Measured properties

LaOF (γ (tetragonal), P4/nmm, Z = 2, 823 K, powder X-ray diffraction) by measurement -> cell volume V 99.65 Å³, or 16.61 Å³ per atom
VS2 (P-3m1, Z = 1, powder, 5 K, synchrotron X-ray diffraction) by measurement -> cell volume V 51.6 Å³, or 17.20 Å³ per atom
C5H9NO5Rh (P-1, Z = 2, diffraction) by measurement -> cell volume V 410.7 Å³, or 9.78 Å³ per atom
YCu2 (Imma, 12 atoms per cell, diffraction) by measurement -> cell volume V 216.8 Å³, or 18.07 Å³ per atom
SmNiBi (F-43m, 12 atoms per cell, polycrystal, powder X-ray diffraction) by measurement -> cell volume V 266.2 Å³, or 22.18 Å³ per atom
Tb2Si3Rh (P63/mmc, Z = 4) by measurement -> cell volume V 447.7 Å³, or 18.65 Å³ per atom
ZrOsP (P-62m, 9 atoms per cell, powder X-ray diffraction) by measurement -> cell volume V 138.9 Å³, or 15.43 Å³ per atom
CdAu (Pmma, Z = 2) by measurement -> cell volume V 72.97 Å³, or 18.24 Å³ per atom
K(NiS)2 (I4/mmm, Z = 2, 300 K, synchrotron X-ray powder diffraction) by measurement -> cell volume V 184.4 Å³, or 18.44 Å³ per atom
GdMn4Al8 (CeMn4Al8 type, I4/mmm, 26 atoms per cell) by measurement -> cell volume V 404.3 Å³, or 15.55 Å³ per atom
KNbO3 (orthorhombic perovskite, Amm2, Z = 2, ceramic, 300 K, Amm2 setting, X-ray diffraction) by measurement -> cell volume V 129.1 Å³, or 12.91 Å³ per atom
PbO2 (β, rutile, P42/mnm, 6 atoms per cell) by measurement -> cell volume V 81.61 Å³, or 13.60 Å³ per atom
W (β (A15), Pm-3n, 8 atoms per cell, unstable phase) by measurement -> cell volume V 128 Å³, or 16.00 Å³ per atom
KNa3Al4Si4O16 (nepheline, P63, 56 atoms per cell) by measurement -> cell volume V 733 Å³, or 13.09 Å³ per atom
Li12Al3Si4 (I-43d, 76 atoms per cell, diffraction) by measurement -> cell volume V 1198 Å³, or 15.76 Å³ per atom
GdH6Se2NO11 (P212121, Z = 4, 293 K, diffraction) by measurement -> cell volume V 920.1 Å³, or 10.95 Å³ per atom
Tc (P63/mmc, 2 atoms per cell, 295 K) by measurement -> cell volume V 28.62 Å³, or 14.31 Å³ per atom
LaBi (NaCl type (B1), Fm-3m, 8 atoms per cell) by measurement -> cell volume V 283.6 Å³, or 35.45 Å³ per atom
Gd5Sb3 (D8_8, P63/mcm, 16 atoms per cell) by measurement -> cell volume V 442.5 Å³, or 27.66 Å³ per atom
CaFe2As2 (orthorhombic, antiferromagnetic, Fmmm, Z = 4, single crystal, 10 K, single-crystal neutron diffraction) by measurement -> cell volume V 350 Å³, or 17.50 Å³ per atom
Mg5Si16Pt10 (F-43m, 124 atoms per cell, diffraction) by measurement -> cell volume V 1986 Å³, or 16.01 Å³ per atom
YRh3B (Pm-3m, Z = 1, 300 K, powder X-ray diffraction) by measurement -> cell volume V 72.24 Å³, or 14.45 Å³ per atom
CsSbClF3 (I-42m, 48 atoms per cell, diffraction) by measurement -> cell volume V 1142 Å³, or 23.79 Å³ per atom
BaNd2ZnO5 (I4/mcm, Z = 4, 300 K, neutron and synchrotron X-ray powder diffraction) by measurement -> cell volume V 528 Å³, or 14.67 Å³ per atom
C7H7NS4W (P-1, 40 atoms per cell, 296 K, diffraction) by measurement -> cell volume V 531.9 Å³, or 13.30 Å³ per atom
CdSiP2 (chalcopyrite, I-42d, Z = 4, 298 K) by measurement -> cell volume V 336.3 Å³, or 21.02 Å³ per atom
Zr(WO4)2 (P213, 44 atoms per cell, 298 K, powder X-ray diffraction) by measurement -> cell volume V 765.9 Å³, or 17.41 Å³ per atom
NiSbSe (P213, Z = 4) by measurement -> cell volume V 225.9 Å³, or 18.82 Å³ per atom
K9Sm3Si12O32F2 (P-1, Z = 1, 294 K, diffraction) by measurement -> cell volume V 894.6 Å³, or 15.42 Å³ per atom
Cu2MnSnS4 (I-42m, 16 atoms per cell, single crystal, 293 K, single-crystal X-ray diffraction) by measurement -> cell volume V 333.8 Å³, or 20.86 Å³ per atom
CdH8C6N2Cl2 (P21/m, 38 atoms per cell, 293 K, diffraction) by measurement -> cell volume V 450.7 Å³, or 11.86 Å³ per atom
Eu2B5ClO9 (Pnn2, Z = 4, diffraction) by measurement -> cell volume V 835.3 Å³, or 12.28 Å³ per atom